Computed values

## film of Pm-3m RuAl(110) on F-43m SiC(110)
r²SCAN+rVV10 results
remark: this method failed a lab check: work of separation
ideal work of separation: 4.12 J m-2

## Cu5EuIn (R-3m)
r2SCAN results
DOS at the Fermi level: 0.45 per eV per atom

## ordered Zr0.75Ti0.25Se2 (Immm)
PET-OMat-S (machine-learned potential) results
formation energy per atom: -1.1 eV/atom

## Sr2AuN (R-3m)
r2SCAN results
energy above the ground-state hull: 8 meV/atom
cohesive energy (E_coh): 3.69 eV/atom
D_calc: 6.62 g cm⁻³
ΔH_f (incl. SOC): -0.715 eV/atom

## Cu6Te8TiW (F-43m)
r2SCAN results
calculated band gap E_g: 0.8 eV

## chalcopyrite BCuSe2
rev-vdW-DF2 results
net spin moment: 0.0 μB/atom

## BaMn3O14P4 (P2_1/c)
HSE06 results
largest sphere-integrated Mn moment magnitude: 4.30 μB

## chalcopyrite MgSb2Sn, vacancy on the Sb sublattice
r²SCAN+rVV10 with HSE06 band edges results
E(+/0) - E_VBM: 0.13 eV
donor ionization energy (+/0): 0.90 eV
acceptor ionization energy (0/-): 0.35 eV
E_CBM - E(0/-): 0.67 eV

## Al2Na2STe3 (C2)
r²SCAN+rVV10 results
calculated band gap E_g: 2.9 eV

## ordered Ga0.5Al0.5Te (P-6m2)
r²SCAN+rVV10 shifted to the HSE06 gap results
calculated absorption threshold measured from the band-gap energy: 1.22 eV
photon energy hν at the 10 per micron onset of direct absorption: 2.96 eV
direct absorption coefficient at 589 nm: 0.69 per μm
ideal solar conversion efficiency of a 0.5 micron thick PV cell without phonon-assisted absorption: 9.4 %

## Nb6SbSn (Amm2), 121Sb Mössbauer parameters
r2SCAN results
Sb isomer shift relative to InSb: 2.89 mm/s
e²qQ for Sb: -1.73 mm/s
Sb-site V_zz: 3.94 ×10²¹ V/m²
asymmetry parameter η of the Sb EFG tensor: 0.25

## AlNi8 (I4/mmm)
HSE06 results
N(E) within ~0.2 eV of E_F: 0.292 states/eV per atom
near-E_F spin polarization: -27.56 %
largest on-site spin moment: 0.793 μB

## LiMoOsAl (F-43m), +1.2% biaxial strain in the (001) plane
LDA results
volume: 14 Å^3/atom

## Ca3O10SeTe2 (P2_1), absolute temperature 300 K
r2SCAN results
median group velocity v_g of the heat carriers in the most thermally resistive direction: 1.3 km/s
median heat-carrier lifetime in the least thermally conductive direction: 3.2 ps

## O6PoRa2Sr (R-3)
HSE06 results
calculated band gap E_g: 3.3 eV

## PtRhNiAl3 (P4mm), -2.4% uniaxial strain along [110]
LDA results
N(E) within ~0.2 eV of E_F: 0.328 states/eV per atom

## Ga2OY6 (P2_1/c)
r2SCAN results
shortest Y–O distance: 2.46 Å
shortest Y–Ga distance: 2.91 Å

## Sr2SiGeO6 (P21), on the lattice of Ba2SiGeO6
r2SCAN results
wavenumber of the lowest-lying optical phonon at the Brillouin zone centre (negative if imaginary): -38.30 cm-1
one-third of the trace of the high-frequency dielectric tensor: 2.705
directionally averaged long-wavelength refractive index: 1.645

## SrIn2S4 (Fddd)
r²SCANh results
net spin moment: 0.0 μB/atom

## CoIrZn (I4mm)
r²SCAN+SOC results
MAE per unit volume: 20.4 MJ/m³
MCA energy: 4.9 meV per magnetic atom
anisotropy field: 70 T
hardness parameter κ: 6.91
upper limit of the energy product: 107 kJ/m³
spin-only magnetisation: 0.73 T

## Co16VY2 (R3m)
r2SCAN results
V-site V_zz: 4.44 ×10²¹ V/m²
asymmetry parameter η of the V EFG tensor: 0.00
magnitude of the V quadrupole coupling constant: 5.59 MHz
highest NQR transition frequency for V: 1.20 MHz

## Ag3La2ScSn4 (P-4m2)
r2SCAN results
imaginary part of the dielectric constant due to interband transitions at 3 eV: 14
imaginary part of the dielectric constant due to interband transitions at 5 eV: 7.3

## MnGa (C2/m)
r2SCAN results
product of resistivity and electron mean free path along the least favourable axis: 32.0 ×10⁻¹⁶ Ω m²

## Cu3Ni4V (I4/mmm)
r2SCAN results
DOS at the Fermi level: 0.80 per eV per atom

## MgLa2 (I4/mmm), at 3 GPa
r2SCAN results
volume: 30 Å^3/atom

## Zr2Pd9Ge (P4/mmm), neutral Ge-on-Pd antisite (site 2 of 4), 24-atom cell
HISS results
N(E) within ~0.4 eV of E_F: 0.380 states/eV per atom

## LaNaO6Tc2 (Pmc2_1)
HSE06 results
calculated band gap E_g: 2.6 eV

## TbCuGe (P63mc)
r2SCAN results
per-atom electron population of the occupied Tb(5d) states: 2.1
Tb 5d-band center vs. E_F (occupied states): -2.90 eV
per-atom electron population of the occupied Cu(3d) states: 9.7
Cu 3d-band center vs. E_F (occupied states): -3.58 eV
per-atom electron population of the occupied Ge(4s) states: 1.4
Ge 4s-band center vs. E_F (occupied states): -9.11 eV

## β-barium orthotitanate
r²SCAN+U results
volume: 18 Å^3/atom
measured: volume = 17.61 Å³/atom (diffraction)

## Zn(HSeO3)2·2H2O (P2_1/c), n-type carriers
r²SCAN+SOC results
Seebeck coefficient (1e+18 cm⁻³ doping, 900 K): -754 uV/K
Seebeck coefficient (1e+19 cm⁻³ doping, 900 K): -556 uV/K
Seebeck coefficient (1e+20 cm⁻³ doping, 900 K): -358 uV/K
Seebeck coefficient (1e+21 cm⁻³ doping, 900 K): -162 uV/K

## Ni2SbSnSr (P4/nmm)
r2SCAN results
formation energy per atom: -0.5 eV/atom

## C4H6N6O3 (C2/c)
r²SCAN+rVV10 results
incompressibility: 17 GPa